Calculated properties

## Heusler TiFe2Sn (Fm-3m)
DFT-HSE06 results
remark: without LO-TO splitting
highest-frequency Γ mode without LO–TO splitting: 294 cm⁻¹

## C40 TiSi2
DFT-r2SCAN results
remark: without LO-TO splitting
highest-frequency Γ mode without LO–TO splitting: 395 cm⁻¹

## Sr2Ir (C2/m)
DFT (LDA) results
remark: without LO-TO splitting
highest-frequency Γ mode without LO–TO splitting: 158 cm⁻¹

## In4AlAs3Sb2 (Imm2)
DFT-PBEsol results
remark: without LO-TO splitting
highest-frequency Γ mode without LO–TO splitting: 320 cm⁻¹

## KFeMo2O8 (C2/c)
r2SCAN+U results
remark: without LO-TO splitting
highest-frequency Γ mode without LO–TO splitting: 975 cm⁻¹

## BaSrPdF6 (Aea2)
DFT-r2SCAN results
remark: without LO-TO splitting
highest-frequency Γ mode without LO–TO splitting: 528 cm⁻¹

## TaW2Mo (Immm)
DFT-HSE06 results
remark: without LO-TO splitting
highest-frequency Γ mode without LO–TO splitting: 260 cm⁻¹

## In3AlN3Sb (P3m1)
PET-OMat-S (machine-learned potential) results
remark: without LO-TO splitting
highest-frequency Γ mode without LO–TO splitting: 720 cm⁻¹

## Ag2GaScS4 (I-4)
PET-OMAD-S (machine-learned potential) results
remark: without LO-TO splitting
highest-frequency Γ mode without LO–TO splitting: 358 cm⁻¹

## NbW2Mo4 (C2/m)
PET-MAD-S 1.6 (machine-learned potential) results
remark: without LO-TO splitting
highest-frequency Γ mode without LO–TO splitting: 217 cm⁻¹

## Ti2Cu3Al (Cmmm)
DFT-PBEsol results
remark: without LO-TO splitting
highest-frequency Γ mode without LO–TO splitting: 319 cm⁻¹

## Mg2CdHgSe4 (Pm), +1.5% biaxial strain in (100), no Poisson relaxation
DFT-PBEsol results
remark: without LO-TO splitting
highest-frequency Γ mode without LO–TO splitting: 285 cm⁻¹

## mullite-type Bi2Ga4O9
r2SCANh results
remark: without LO-TO splitting
highest-frequency Γ mode without LO–TO splitting: 878 cm⁻¹
lab value: highest zone-centre phonon 851 cm⁻¹ (powder, FTIR absorption peak)

## Hf2FeZn (P4/mmm)
DFT-PBEsol results
remark: without LO-TO splitting
highest-frequency Γ mode without LO–TO splitting: 188 cm⁻¹

## Pt5Al3 (Cmmm)
DFT-r2SCAN results
remark: without LO-TO splitting
highest-frequency Γ mode without LO–TO splitting: 374 cm⁻¹

## Ba3(AsO4)2 (R-3m)
DFT-r2SCAN results
remark: without LO-TO splitting
highest-frequency Γ mode without LO–TO splitting: 836 cm⁻¹

## TaNbPt2Pd8 (C2/m)
DFT-r2SCAN results
remark: without LO-TO splitting
highest-frequency Γ mode without LO–TO splitting: 213 cm⁻¹

## Ba3W2N6 (I4/mmm)
PET-MAD-S 1.6 (machine-learned potential) results
remark: without LO-TO splitting
highest-frequency Γ mode without LO–TO splitting: 858 cm⁻¹

## NaAuZn2Sn (I4mm)
DFT-r2SCAN results
remark: without LO-TO splitting
highest-frequency Γ mode without LO–TO splitting: 173 cm⁻¹

## Ag4Zn2SiGeSe4Te4 (C2)
MACE-MPA-0 (machine-learned potential) results
remark: without LO-TO splitting
highest-frequency Γ mode without LO–TO splitting: 340 cm⁻¹

## Zr15VO32 (P1)
DFT-r2SCAN results
remark: without LO-TO splitting
highest-frequency Γ mode without LO–TO splitting: 797 cm⁻¹

## Sc4PAsBi2 (P2/m)
DFT-PBEsol results
remark: without LO-TO splitting
highest-frequency Γ mode without LO–TO splitting: 300 cm⁻¹

## SrO2 (Cmcm), +2% biaxial strain in (001), no Poisson relaxation
r2SCAN+D3(BJ) results
remark: without LO-TO splitting
highest-frequency Γ mode without LO–TO splitting: 871 cm⁻¹
lab value: unstrained SrO2 (I4/mmm): highest zone-centre phonon 865 cm⁻¹ (powder, Raman)

## Ba3MgO (Pm-3m), +2% biaxial strain in (001), no Poisson relaxation
DFT-r2SCAN results
remark: without LO-TO splitting
highest-frequency Γ mode without LO–TO splitting: 141 cm⁻¹